| crystal | space group | system | method | remark | result | observed |
|---|---|---|---|---|---|---|
| Pt₄RuNb₅ | #123 | - | r2SCAN | - | colour CIELAB (L*) 83; colour CIELAB (a*) -1; colour CIELAB (b*) 6; colour CIELAB (C*) 6 | - |
| PtPd₄ | #166 | - | r2SCAN | - | states at Fermi level with spin-orbit coupling 1.60 per eV per atom | - |
| U₂SrNa₂O₇ | #139 | - | r2SCAN+U | - | volume 15.7 Å³ per atom | - |
| In2PbFeCl6 | R-3 | -2.4% uniaxial strain along [11-20] | PBEsol | - | calculated band gap 0.00 eV | - |
| tribarium diarsenate (Ba₃(AsO₄)₂) | #166 | interstitial hydrogen (Hᵢ), optimal growth conditions for forming the defect | r2SCAN with HSE06 band edges | - | formation energy with Fermi level in mid gap 0.72 eV | - |
| tin(IV) oxide (SnO₂) | #62 | - | derived from HSE06, and from the study of self-trapping (r2SCAN, with the carrier's self-interaction removed), with any spin-orbit correction | - | calculated band gap, with any spin-orbit shift, less the depth of the self-trapped hole's level 1.62 eV | - |
| V4SiSe8 | F-43m | - | r2SCAN | - | mean phonon frequency 186 cm-1; Debye temperature of the mean phonon frequency 356 K; widest phonon gap 31 cm-1; zero point energy 34.5 meV/atom; isochoric specific heat at 298 K 0.347 J/(g K) | - |
| InHfPt₂ | #225 | - | r2SCAN, with independent particles | - | film's extinction coefficient k at 365 nm 1.87; film's refractive index n at 365 nm 3.07 | - |
| ReMnGe2 | Pmn21 | - | r2SCAN | - | volume 15.5 Å³ per atom | - |
| dipotassium tetrabromopalladate (K₂PdBr₄) | #123 | (100) face, top layer half a layer of K, then 2 Br | r2SCAN+rVV10 | - | tensile surface stress averaged over directions -0.1 N/m | - |
| thallium manganese trichloride (TlMnCl₃) | #62 | - | r2SCAN+U+rVV10 | - | rms displacement along one axis at 298 K (Tl) 0.164 Å; rms displacement along one axis at 298 K (Mn) 0.129 Å; rms displacement along one axis at 298 K (Cl) 0.134 Å | - |
| NbOF3 | Aem2 | at 300 K | r2SCAN+rVV10 | - | median speed (heat carriers along the worst direction) 1.5 km/s; median lifetime (heat carriers along the worst direction) 2.7 ps | - |
| SnTaO3 | C2 | - | r2SCAN | - | reflectance (450 nm) 37 %; reflectance (550 nm) 33 %; reflectance (633 nm) 28 %; reflectance (650 nm) 27 % | - |
| copper disulphide (CuS₂) | #166 | - | r2SCAN | - | interband ε2 (3 eV) 6.3; interband ε2 (5 eV) 4.2 | - |
| CrSrF₄ | #140 | 300 K | r2SCAN+U | - | lattice thermal conductivity within one 100 nm grain (a) 2.7 W/(m K); lattice thermal conductivity within one 100 nm grain (b) 2.7 W/(m K); lattice thermal conductivity within one 100 nm grain (c) 3.0 W/(m K) | - |
| Rh₂YP₂ | #129 | - | r2SCAN | - | electrons per atom (filled shells, Y 4d) 2.2; band centre from the Fermi level (filled shells, Y 4d) -3.06 eV; electrons per atom (filled shells, Rh 4d) 8.3; band centre from the Fermi level (filled shells, Rh 4d) -3.62 eV; electrons per atom (filled shells, P 3p) 3.5; band centre from the Fermi level (filled shells, P 3p) -4.92 eV | - |
| BaSnBr6 | C2/m | - | r2SCAN+rVV10 shifted to the HSE06 gap | - | refractive index at 589 nm (at 29° from c) 2.11; refractive index at 589 nm (along b) 2.13; refractive index at 589 nm (at 46° from a) 2.34 | - |
| GaIrTcTa | #131 | - | PET-OMAD-S (machine-learned potential) | - | lowest optical phonon at the zone centre (negative if imaginary) 86.74 cm⁻¹ | - |
| Au₂SrO₄ | #88 | strontium vacancy (VSr), in equilibrium with the competing phases the host would decompose into | r2SCAN with HSE06 band edges | further charges may be stable | formation energy with Fermi level in mid gap 4.57 eV | - |
| Ga₄CdAs₄Se | #160 | - | r2SCAN | - | bulk modulus 67 GPa | - |
| CeBaK₂Se₄ | #10 | - | r2SCAN+rVV10 | - | mean electron effective mass 21.00 electron masses | - |
| Ni3Rh2 | R-3m | - | r2SCAN | - | colour CIELAB (L*) 88; colour CIELAB (a*) 0.00; colour CIELAB (b*) -1; colour CIELAB (C*) 1 | - |
| Al substituting for Ge or Si at the PtSi(110)/Si₀.₅Ge₀.₅(111) interface | - | impurity sheet density 1.25×10¹⁴ cm⁻² | HSE06 | the Fermi level reaches a band edge; an idealized interface; the same calculation in r2SCAN failed its lab check | electron barrier 0.97 eV; hole barrier -0.05 eV | - |
| SnLaTlBr₆ | #163 | - | r2SCAN+rVV10 | - | hole mass (in the ab plane) 0.99 m_e; hole mass (along c) 1.0 m_e | - |
| BiInPd₂Zr₂ | #122 | - | r2SCAN | - | electronic permittivity 20.9; ionic permittivity 4.20; refractive index 4.57; birefringence 0.016; reflectance below the gap 0.411; electronic polarisability 27.5 Å³ per formula unit | - |
| HgNa₆F₁₂ | #148 | - | r2SCAN | - | plasma frequency 0.44 eV; rms Fermi velocity 0.46 ×10⁵ m/s; resistivity times mean free path 123 ×10⁻¹⁶ Ω m²; lowest plasma frequency 0.44 eV; highest plasma frequency 0.45 eV; resistivity times mean free path along best axis 119 ×10⁻¹⁶ Ω m² | - |
| C₆H₁₆Cu₂F₄N₂O₆P₂ | #14 | - | r2SCAN+rVV10 | - | mean Bader charge (F) -0.80 e | - |
| Rh2Co3Ni | C2/m | +2% uniaxial strain along [001], other dimensions held | r2SCAN | - | lowest optical phonon at the zone centre (negative if imaginary) 112.6 cm⁻¹ | - |
| TiSb2 | I4/mcm | - | r2SCAN | - | rms displacement along one axis at 0 K (Ti) 0.042 Å; rms displacement along one axis at 0 K (Sb) 0.036 Å | - |
| LiMnC₂O₆ | #2 | - | r2SCAN | - | net magnetic moment 0.00 μB per atom | - |
| SnHfK₂S₄ | #10 | - | r2SCAN+rVV10 | - | hole mass (at 2° from a) 0.18 m_e; hole mass (along b) 0.38 m_e; hole mass (at 2° from the normal to the ab plane) 2.0 m_e | - |
| lithium metagermanate (Li₂GeO₃) | #36 | - | HSE06 | - | calculated least direct gap 5.72 eV; calculated band gap with spin-orbit coupling 5.67 eV | optical gap = 6.0 eV |